DFT results

anti-CdI2-type Ti2O by r²SCAN => formation enthalpy -1.98 eV/atom
lithium manganese phosphide Li4Mn2P3 in #44 by r²SCAN => atomic volume 16.2 A^3/atom
kyawthuite (BiSbO4) by r²SCAN => theoretical density 8.31 g/cm³, E_coh per atom 4.21 eV/atom
Ba2InTaO6 in Fm-3m by r2SCAN+U ΔSCF, scaled to measurement => estimated position of the lowest-energy 4f–5d absorption of divalent europium 3.32 eV
Sr3CuFe2O6 in P4/mmm, neutral O vacancy (next to 2 Fe), 48-atom cell by GGA-PBEsol => DOS near EF (about ±0.4 eV) 0.450 states/eV per atom, DOS spin polarization near EF -62.68 %, net spin magnetisation per cell 23.93 μ_B, largest atomic spin magnetic moment 2.569 μ_B
lithium beryllium antimonide LiBeSb in #129 by GGA-PBEsol => bulk modulus B 44 GPa
GaSi3P in #31 by DD-RSH-CAM with spin-orbit coupling => computed lowest direct band-to-band transition energy minus band gap in DD-RSH-CAM 0.08 eV
Li3Sb in Fm-3m by GGA-PBEsol => lowest optical-branch frequency at the BZ center (negative for an imaginary mode) 179.5 1/cm
ICl3 in #2 by r2SCAN+rVV10 => computed EP at the smallest direct gap 0.00 eV
BiTeF in #156 by vdW-DF3-opt2 => theoretical density 7.92 g/cm³, formation energy ΔEcp relative to the most competing phases 83 meV per atom
intermetallic SrMg2Bi2 (11-20) in #164, film 7.2 angstroms in thickness by GGA-PBEsol => surface ionization potential 4.16 eV
lithium manganese arsenide LiMnAs in #129 by r²SCAN => largest site-resolved magnetic moment 3.80 μ_B, net magnetization 0.00 T; vs lab value: ordered moment 3.72 μB (for Mn, at 1.6 K, by neutron diffraction, on a powder)